First-principles data

Fr1 H4 O5 Sb1 (P-1) | r2SCAN | r2SCAN band gap before spin-orbit correction: 4.11 eV
hexagonal Ru (0001) deposited on monoclinic Nb₂Se₃ (10-1) | r2SCAN+rVV10 | ideal work of separation: 1.90 J/m² | minimum distance across the interface d_min: 2.43 Å | Φ(Ru) − Φ(Nb₂Se₃): 0.28 eV
Au1 Ge1 Hf4 N2 (P-6m2) | r2SCAN | E_form: -1.19 eV atom⁻¹
C2 Y3 (C2/m) | r2SCAN | highest magnetic moment on any atom: 0.05 μB | volume magnetization μ0M: 0.11 T | absolute value of the spin polarization at EF: 48 %
Ca1 Cr1 La1 Mn1 O6 (Pc) | r2SCAN+U | effective density of states at the valence band edge at 300 K: 3.5e+20 per cm³ | ΔE to next VB (same spin): 0.00 eV | energy distance to the opposite-spin VBM: 1.12 eV
ordered CdS₀.₂₅Se₀.₅Te₀.₂₅ (R3m), +1% biaxial strain parallel to (10-10) | HISS | calculated minimum vertical band gap: 1.059 eV | strain energy Es: 1.422 meV per atom | average in-plane stress (tensile positive): 0.782 GPa
Be3 O4 Sr1 (P-62c), point defect Li_Sr | r2SCAN with HSE06 band edges (remark: further charges may be stable) | unpaired-spin count for q = 0: 1 | unpaired-spin count for q = -1: 0.00
BaCo2(PO4)2 (P21/c) | r2SCAN+U | largest sphere-integrated spin magnetic moment: 2.55 μB | average spin splitting in the highest 1 eV of occupied states: 0.020 eV | splitting between spin-up and spin-down bands averaged over the bottom 1 eV of empty states: 0.008 eV | ΔE (lowest non-altermagnetic order minus lowest altermagnetic order): 0.0 meV per magnetic atom
Al4 O9 Sr3 (P-1) | r2SCAN | incompressibility: 91 GPa
a-In₂O₃-SiO₂-SnO₂-MgO (molar ratio 25.8:30.2:28.9:15.1) | r2SCAN+rVV10 (remark: a learned potential made the glass) | 300 K min. thermal conductivity (Cahill-Pohl): 0.92 W m⁻¹ K⁻¹ | high-temperature minimum thermal conductivity (Cahill model): 1.0 W m⁻¹ K⁻¹ | vL: 4.97 km s⁻¹ | shear wave speed: 2.58 km s⁻¹
φ-AgIn2 (I4/mcm) | SevenNet-l3i5 (machine-learned potential) | lowest q = 0 optical phonon frequency ν_opt (minus sign if imaginary): 29.38 cm^-1
Au2 Ga1 Ge1 Sr1 (P4/nmm) | r2SCAN | nearest-neighbour bond length d(Au–Ge): 2.56 Å | nearest-neighbour bond length d(Au–Ga): 2.61 Å | nearest-neighbour bond length d(Sr–Ge): 3.39 Å
lithium tetrafluoroaurate (LiAuF₄) (I4/mcm) | r2SCAN+D3(BJ) (remark: doubtful) | average electron effective mass: 1.68 m_e
Al4 Co2 Ni1 Ru1 (Pmm2) | HISS (remark: doubtful) | average volume per atom: 12.3 Å³/atom
K1 N1 O3 Si2 (P6₃22) | r2SCAN | incompressibility: 80 GPa
chalcopyrite copper gallium ditelluride, neutral point defect Gaᵢ, relative to the pure elements, supercell of 32 atoms | PBEsol | energy of formation: 1.60 eV
Ba2WO3F4 (Cc), F vacancy, site 4a at 0.32 0.46 0.06 | DD-RSH-CAM (remark: further charges may be stable) | (0/+) charge transition level above the VBM: 5.99 eV | (0/+) charge transition level below the CBM: 1.42 eV
In4 Pd2 Y5 (Pbam) | r2SCAN | principal component of the electric field gradient at the palladium site: 12.6 ×10²¹ V/m² | ηQ(Pd): 0.42 | Pd quadrupolar coupling constant CQ (absolute value): 202 MHz | frequency of the uppermost Pd NQR line: 58.6 MHz
zinc blende gallium(III) antimonide, 3d5/2 core orbital of antimony | HSE06 | binding energy relative to the valence band maximum: 525.01 eV
Al8 Ca1 La3 (P3m1) | r2SCAN | lightness (L*): 83 | color coordinate a*: -1 | colour coordinate b*: -1 | chroma in the CIE L*a*b* colour space: 1
Ga3 Hf3 Mo2 (P6₃/mcm) | r2SCAN | mean Bader effective charge QB of Hf: 1.20 e | mean Bader effective charge QB of Mo: -0.01 e | mean Bader effective charge QB of Ga: -1.19 e
Ba1 Ca1 Mg1 Sb2 (Cmc2₁) | r2SCAN+rVV10 and r2SCAN (remark: signs depend on the cell's orientation) | piezoelectric constant d15: 3.0 pC/N | piezoelectric constant d24: 11.4 pC/N | piezoelectric constant d31: -3.3 pC/N | piezoelectric constant d32: 8.4 pC/N | piezoelectric constant d33: -4.8 pC/N
CsCl-type NdCd (110) deposited on cubic NaCl (100), coincidence cell 2 | r2SCAN+rVV10 with HSE06 band edges (remark: this method failed a lab check: a barrier's change between two metals on one substrate; 4f levels left out) | n-SBH: 1.48 eV | p-SBH: 5.21 eV
Ge2 La1 Mg1 (Pnma) | r2SCAN | ħω_p (intraband, unscreened): 2.70 eV | minimum unscreened ħω_p over polarizations: 1.97 eV | first (lowest) plasmon energy: 13.77 eV | solar absorptance of an opaque sample: 48 % | visible transmittance T_vis at a film thickness of 10 nm: 26 % | spectral extent of optical hyperbolicity: 0.00 eV
Au5 Cu1 Y6 (Cmmm) | r2SCAN | interband part of Im ε(ω) at a photon energy of 3 eV: 6.8 | interband part of Im ε(ω) at a photon energy of 5 eV: 7.2
NbCr2C2 (R-3m), -0.75% uniaxial strain along [1-100] | HISS | calculated Eg: 0.00 eV
Ir1 Si64 (R-3m) | r2SCAN | mean Bader basin volume V_Bader of Ir: 23.4 Å3 | mean Bader basin volume V_Bader of Si: 20.0 Å3
copper(II) aluminate (CuAl₂O₄) (I4₁/amd), temp. 600 K | r2SCAN | lattice thermal conductivity κL in the a direction: 3.5 W m⁻¹ K⁻¹ | κL,b: 3.5 W m⁻¹ K⁻¹ | LTC along the c-axis: 3.5 W m⁻¹ K⁻¹
Ca1 Mg1 O6 Te2 (C2/c), temp. 300 K | r2SCAN | upper cut-off frequency enclosing 50% of the integrated spectral thermal conductivity κ(ω) for 100 nm grains: 59 cm^-1 | upper cut-off frequency enclosing 90% of the integrated spectral thermal conductivity κ(ω) for 100 nm grains: 290 cm^-1
NiAl (P3m1) | MACE-MPA-0 (machine-learned potential) | average volume per atom: 12.8 Å³/atom; vs experimental value: NiAl (Pm-3m): volume = 11.96 Å³/atom (diffraction)
La3Se2S (Immm) | r2SCAN+rVV10 | lightness (L*): 57 | color coordinate a*: 17 | colour coordinate b*: 9 | chroma in the CIE L*a*b* colour space: 19
Ca2 La1 O6 Sb1 (P2₁/c) | r2SCAN (remark: has imaginary modes) | softest phonon mode frequency (negative if unstable): -66 cm^-1 | max. phonon frequency: 704 cm^-1 | highest LO phonon frequency at Γ: 702 cm^-1